PET-OMAD-S (machine-learned potential) predicts that HfZrTiN3 in I4mm has a formation energy of -1.93 eV/atom.
PBE predicts that gamma-Nb5Si3 has a mean atomic volume of 16.4 Å³/atom. When Nb5Si3 (I4/mcm) is measured, the volume is 16.03 Å³/atom (diffraction).
r2SCAN+rVV10 predicts that AgPO3 in P21/c (no spin) has a rigidity modulus of 10 GPa and an elastic modulus of 26.9 GPa.
SevenNet-0 (machine-learned potential) gives TiSnSi2O8 in Pm a formation energy of -2.41 eV/atom.